Simulation summary

## C15 GdIr$_2$
r²SCAN results
incompressibility: 209 GPa

## Li3Ti4(N3)N6 (C2/m)
r2SCAN+D4 results
cell volume per atom: 9.5 A^3/atom

## rock-salt calcium telluride (Fm-3m, #225), ε$_{biax}$ = -2% in the (111) plane
PBE+rVV10L results
cell volume per atom: 31.3 A^3/atom
experiment: unstrained CaTe (Fm-3m): volume = 31.93 Å³/atom (diffraction)

## wurtzite indium nitride (P6$_3$mc, #186), at 3 GPa
HSEsol results
computed minimum direct band gap: 0.765 eV
experiment: InN (P63mc) at ambient pressure: band gap = 0.7 eV (300 K, direct)